Simulation summary

r2SCAN gives monoclinic CaBi₂TcO₆ in P2₁/c a V_zz(Ca) of -1.88 ×10²¹ V/m², a η of the EFG at Ca of 0.72, a Ca quadrupolar coupling constant C_Q (absolute value) of 1.86 MHz, a Ca NQR frequency ν_NQR (highest line) of 0.376 MHz, a V_zz(Bi) of 15.6 ×10²¹ V/m² and a η of the EFG at Bi of 0.52.

r2SCAN predicts that Fr2AmO3 in Cmc21 has a V_zz(Fr) of 7.54 ×10²¹ V/m² and a η of the EFG at Fr of 0.39.

r2SCAN predicts that orthorhombic ordered CaGa₀.₅Al₀.₅ in Cmcm has a V_zz(Ca) of -1.62 ×10²¹ V/m², a η of the EFG at Ca of 0.43, a Ca quadrupolar coupling constant C_Q (absolute value) of 1.60 MHz, a Ca NQR frequency ν_NQR (highest line) of 0.335 MHz, a V_zz(Ga) of -5.32 ×10²¹ V/m² and a η of the EFG at Ga of 0.47.

r2SCAN predicts that monoclinic Ba₂HIO₆ in Cm has a V_zz(Ba) of 6.89 ×10²¹ V/m², a η of the EFG at Ba of 0.27, a Ba quadrupolar coupling constant C_Q (absolute value) of 39.3 MHz, a Ba NQR frequency ν_NQR (highest line) of 19.9 MHz, a V_zz(H) of 3.94 ×10²¹ V/m² and a η of the EFG at H of 0.03.

r2SCAN gives monoclinic Hf₄NiAuP₂ in Pm a V_zz(Ni) of -3.31 ×10²¹ V/m², a η of the EFG at Ni of 0.04, a Ni quadrupolar coupling constant C_Q (absolute value) of 13.0 MHz and a Ni NQR frequency ν_NQR (highest line) of 6.48 MHz.

r2SCAN predicts that θ-CuAl2 in I4/mcm has a V_zz(Cu) of -3.05 ×10²¹ V/m², a η of the EFG at Cu of 0.00, a Cu quadrupolar coupling constant C_Q (absolute value) of 16.2 MHz, a Cu NQR frequency ν_NQR (highest line) of 8.11 MHz, a V_zz(Al) of -0.84 ×10²¹ V/m² and a η of the EFG at Al of 0.20. Experimentally, it has a field gradient asymmetry of 0.413 (for Al, at room temperature, by nuclear magnetic resonance, on a polycrystal).

r2SCAN+rVV10 predicts that rhombohedral Cs₂SnNb₆Cl₁₈ in R3̄ has a V_zz(Nb) of -8.32 ×10²¹ V/m², a η of the EFG at Nb of 0.01, a Nb quadrupolar coupling constant C_Q (absolute value) of 64.4 MHz and a Nb NQR frequency ν_NQR (highest line) of 10.7 MHz.

r2SCAN+U gives TlPbUBr6 in P-31c a V_zz(Tl) of 0.94 ×10²¹ V/m², a η of the EFG at Tl of 0.00, a V_zz(Pb) of 2.02 ×10²¹ V/m², a η of the EFG at Pb of 0.00, a V_zz(Br) of -11.4 ×10²¹ V/m² and a η of the EFG at Br of 0.48.

r2SCAN+rVV10 gives Sn2Te5 in C2/m a V_zz(Sn) of -14.3 ×10²¹ V/m² and a η of the EFG at Sn of 0.11.

r2SCAN+rVV10 predicts that orthorhombic CsTb₂Ag₃Te₅ in Cmcm has a V_zz(Cs) of 4.03 ×10²¹ V/m², a η of the EFG at Cs of 0.39, a Cs quadrupolar coupling constant C_Q (absolute value) of 0.334 MHz and a Cs NQR frequency ν_NQR (highest line) of 0.071 MHz.

r2SCAN predicts that tetragonal Ti₂Ru₃Ga in P4/mmm has a V_zz(Ti) of 0.75 ×10²¹ V/m², a η of the EFG at Ti of 0.00, a Ti quadrupolar coupling constant C_Q (absolute value) of 4.49 MHz, a Ti NQR frequency ν_NQR (highest line) of 0.963 MHz, a V_zz(Ga) of -2.90 ×10²¹ V/m² and a η of the EFG at Ga of 0.00.

r2SCAN predicts that tetragonal MgNi₂Al₉ in I4₁/amd has a V_zz(Mg) of -0.67 ×10²¹ V/m², a η of the EFG at Mg of 0.00, a Mg quadrupolar coupling constant C_Q (absolute value) of 3.23 MHz, a Mg NQR frequency ν_NQR (highest line) of 0.970 MHz, a V_zz(Ni) of -1.31 ×10²¹ V/m² and a η of the EFG at Ni of 0.16.

r2SCAN predicts that Pr4C2Cl5 in Immm has a V_zz(C) of -2.30 ×10²¹ V/m² and a η of the EFG at C of 0.25.

r2SCAN gives tetragonal YCo₄Sb₂ in P4₂/mnm a V_zz(Sb) of 10.8 ×10²¹ V/m², a η of the EFG at Sb of 0.74, a Sb quadrupolar coupling constant C_Q (absolute value) of 141 MHz and a Sb NQR frequency ν_NQR (highest line) of 39.0 MHz.

r2SCAN+U gives triclinic MnAlW₂O₈ in P1̄ a V_zz(Mn) of 3.71 ×10²¹ V/m², a η of the EFG at Mn of 0.22, a Mn quadrupolar coupling constant C_Q (absolute value) of 29.6 MHz, a Mn NQR frequency ν_NQR (highest line) of 8.80 MHz, a V_zz(Al) of -2.06 ×10²¹ V/m² and a η of the EFG at Al of 0.79.

r2SCAN predicts that SrB5O7F3 in Cmc21 has a V_zz(Sr) of 3.18 ×10²¹ V/m², a η of the EFG at Sr of 0.01, a Sr quadrupolar coupling constant C_Q (absolute value) of 23.5 MHz and a Sr NQR frequency ν_NQR (highest line) of 3.91 MHz.

r2SCAN predicts that tetragonal La₂CuAu₃Ge₄ in P4̄m2 has a V_zz(La) of 4.57 ×10²¹ V/m², a η of the EFG at La of 0.00, a La quadrupolar coupling constant C_Q (absolute value) of 22.8 MHz, a La NQR frequency ν_NQR (highest line) of 4.88 MHz, a V_zz(Cu) of -1.70 ×10²¹ V/m² and a η of the EFG at Cu of 0.00.

r2SCAN+rVV10 gives trigonal BaSrCaBr₆ in P3̄1c a V_zz(Br) of -7.35 ×10²¹ V/m², a η of the EFG at Br of 0.59, a Br quadrupolar coupling constant C_Q (absolute value) of 54.9 MHz and a Br NQR frequency ν_NQR (highest line) of 29.0 MHz.

r2SCAN gives cubic BaMg₂ in Fd3̄m a V_zz(Ba) of 0.00 ×10²¹ V/m², a V_zz(Mg) of 0.13 ×10²¹ V/m², a η of the EFG at Mg of 0.00, a Mg quadrupolar coupling constant C_Q (absolute value) of 0.627 MHz and a Mg NQR frequency ν_NQR (highest line) of 0.188 MHz.

r2SCAN predicts that Sr2Ni4ZnGe3 in P-4m2 has a V_zz(Sr) of -1.15 ×10²¹ V/m², a η of the EFG at Sr of 0.19, a Sr quadrupolar coupling constant C_Q (absolute value) of 8.50 MHz, a Sr NQR frequency ν_NQR (highest line) of 1.41 MHz, a V_zz(Zn) of 3.27 ×10²¹ V/m² and a η of the EFG at Zn of 0.00.

r2SCAN+rVV10 gives monoclinic NbAsSe₅ in P2₁/m a V_zz(Nb) of 2.56 ×10²¹ V/m², a η of the EFG at Nb of 0.68, a Nb quadrupolar coupling constant C_Q (absolute value) of 19.8 MHz, a Nb NQR frequency ν_NQR (highest line) of 3.17 MHz, a V_zz(As) of -2.73 ×10²¹ V/m² and a η of the EFG at As of 0.89.

r2SCAN predicts that cubic K₂UTiO₆ in Fm3̄m has a V_zz(K) of 0.00 ×10²¹ V/m², a V_zz(U) of 0.00 ×10²¹ V/m², a V_zz(Ti) of 0.00 ×10²¹ V/m², a V_zz(O) of 2.84 ×10²¹ V/m², a η of the EFG at O of 0.00 and an O quadrupolar coupling constant C_Q (absolute value) of 1.76 MHz.

r2SCAN predicts that tetragonal La₂YIn in I4/mmm has a V_zz(La) of -10.9 ×10²¹ V/m², a η of the EFG at La of 0.00, a La quadrupolar coupling constant C_Q (absolute value) of 54.0 MHz, a La NQR frequency ν_NQR (highest line) of 11.6 MHz, a V_zz(Y) of 3.74 ×10²¹ V/m² and a η of the EFG at Y of 0.00.

r2SCAN predicts that tetragonal Sc₃Ge in P4₂/n has a V_zz(Ge) of -2.31 ×10²¹ V/m², a η of the EFG at Ge of 0.35, a Ge quadrupolar coupling constant C_Q (absolute value) of 11.0 MHz and a Ge NQR frequency ν_NQR (highest line) of 1.81 MHz.